First-principles data

compound & space group & system & theory & photon energy of Mn(II) emission [eV] \\
\hline
(NH4)2Mg3(SO4)3(OH)2·2H2O & Cmc21 & - & a hybrid's calculation of manganese's light (HSE06 ΔSCF on r2SCAN+U's structure, scaled to measurement) & 2.017 \\
Ca$_{2}$YMg$_{2}$Ge$_{2}$O$_{12}$As & I4$_{1}$/acd, No. 142 & ion: Mn2+, site: Mg & a hybrid's calculation of manganese's light (HSE06 ΔSCF on r2SCAN+U's structure, scaled to measurement) & 1.63 \\
Pt$_{3}$CaBa$_{2}$O$_{6}$ & Fmmm, No. 69 & - & a hybrid's calculation of manganese's light (HSE06 ΔSCF on r2SCAN+U's structure, scaled to measurement) & 1.869 \\